{"formula": "ZrCo2Ge3", "sg": "I4/mmm, No. 139", "case": "-3% biaxial strain in the (001) plane", "xc": "r2SCAN", "atomic volume [A^3/atom]": 14.6}
{"formula": "HfFeSi3", "sg": "Cmmm, No. 65", "xc": "r2SCAN", "atomic volume [A^3/atom]": 14.0}
{"formula": "NaPSe3", "sg": "C2/m, No. 12", "xc": "PET-OMat-S (machine-learned potential)", "atomic volume [A^3/atom]": 27.7}
{"formula": "cobalt digermanide (CoGe2)", "sg": "C2/m, No. 12", "xc": "HSE03", "atomic volume [A^3/atom]": 14.1}
{"formula": "Ti4VGe3", "sg": "I4/mcm, No. 140", "xc": "r2SCAN", "atomic volume [A^3/atom]": 15.4}
{"formula": "MnFe2Ga3", "sg": "Cmmm, No. 65", "xc": "r2SCAN", "atomic volume [A^3/atom]": 13.2}
{"formula": "Ba2RhIrO6", "sg": "C2/m, No. 12", "xc": "r2SCAN", "atomic volume [A^3/atom]": 13.8}
{"formula": "Ca3BeN2O", "sg": "P4/mmm, No. 123", "xc": "r2SCAN", "atomic volume [A^3/atom]": 14.2}
{"formula": "Nb3Al5As", "sg": "C2, No. 5", "xc": "PET-OMat-S (machine-learned potential)", "atomic volume [A^3/atom]": 16.7}
{"formula": "hcp Au", "sg": "P63/mmc", "xc": "LDA", "atomic volume [A^3/atom]": 16.9, "lab value": "volume 17.77 Å³/atom (diffraction)"}
{"formula": "Cd0.233Sr0.767CN2", "sg": "R-3m, No. 166", "case": "random solid solution", "xc": "r2SCAN", "atomic volume [A^3/atom]": 16.1}
{"formula": "NaPt3O6", "sg": "Cmmm, No. 65", "xc": "r2SCAN", "atomic volume [A^3/atom]": 11.6}
{"formula": "Mn2SnTe4", "sg": "Pnma", "xc": "r2SCAN+rVV10", "atomic volume [A^3/atom]": 30.3}
{"formula": "cobalt distannide (CoSn2)", "sg": "I4/mcm, No. 140", "case": "-1.2% uniaxial strain along [100]", "xc": "r2SCAN", "atomic volume [A^3/atom]": 17.9, "lab value": "unstrained CoSn2 (I4/mcm): volume 18.42 Å³/atom (diffraction)"}
{"formula": "K2TbTmO4", "sg": "P2/m, No. 10", "xc": "r2SCAN", "atomic volume [A^3/atom]": 15.8}
{"formula": "Al0.75Pd0.25F3", "sg": "R-3c, No. 167", "case": "random solid solution", "xc": "r2SCAN", "atomic volume [A^3/atom]": 11.1}
{"formula": "ScHfMo4", "sg": "F-43m, No. 216", "case": "at 10 GPa", "xc": "PET-OMat-S (machine-learned potential)", "atomic volume [A^3/atom]": 17.2}
{"formula": "K3NaHf2S6", "sg": "C2/m, No. 12", "xc": "r2SCAN", "atomic volume [A^3/atom]": 23.8}
{"formula": "TlPrS2", "sg": "R-3m, No. 166", "xc": "MACE-MPA-0 (machine-learned potential)", "atomic volume [A^3/atom]": 29.1}
{"formula": "NiCuAl2", "sg": "I-4m2, No. 119", "xc": "r2SCAN+rVV10", "atomic volume [A^3/atom]": 12.3}
{"formula": "La2FeRhGe4", "sg": "Pm, No. 6", "xc": "PBEsol", "atomic volume [A^3/atom]": 19.4}
{"formula": "Ca2HfO4", "sg": "I4/mmm, No. 139", "xc": "PBEsol", "atomic volume [A^3/atom]": 13.9}
{"formula": "C2F6S", "sg": "P21/m, No. 11", "xc": "HSE06+D3(BJ)", "atomic volume [A^3/atom]": 14.7}
{"formula": "MnTiMoO6", "sg": "P42nm, No. 102", "xc": "r2SCAN+U", "atomic volume [A^3/atom]": 10.6}
{"formula": "Li2MgI4", "sg": "Cmmm, No. 65", "xc": "PET-OMat-S (machine-learned potential)", "atomic volume [A^3/atom]": 31.3}
{"formula": "MgCdHgZnSe4", "sg": "Pm, No. 6", "xc": "optB88-vdW", "atomic volume [A^3/atom]": 27.6}
{"formula": "SrPdZn3", "sg": "I4mm, No. 107", "xc": "PET-OMat-S (machine-learned potential)", "atomic volume [A^3/atom]": 20.8}
{"formula": "PuBrCl2", "sg": "Cc, No. 9", "xc": "r2SCAN+rVV10", "atomic volume [A^3/atom]": 32.5}
{"formula": "NiAgO2", "sg": "P2/m, No. 10", "xc": "r2SCAN", "atomic volume [A^3/atom]": 11.5, "lab value": "NiAgO2 (R-3m): volume 11.45 Å³/atom (diffraction)"}
{"formula": "SrCa2In2N4", "sg": "P21/m, No. 11", "xc": "r2SCAN", "atomic volume [A^3/atom]": 17.1}
{"formula": "SrAg2NpBr8", "sg": "P-1", "xc": "r2SCAN+U", "atomic volume [A^3/atom]": 34.1}
{"formula": "AgCuSnTe3", "sg": "P21/m, No. 11", "xc": "PBEsol", "atomic volume [A^3/atom]": 25.2}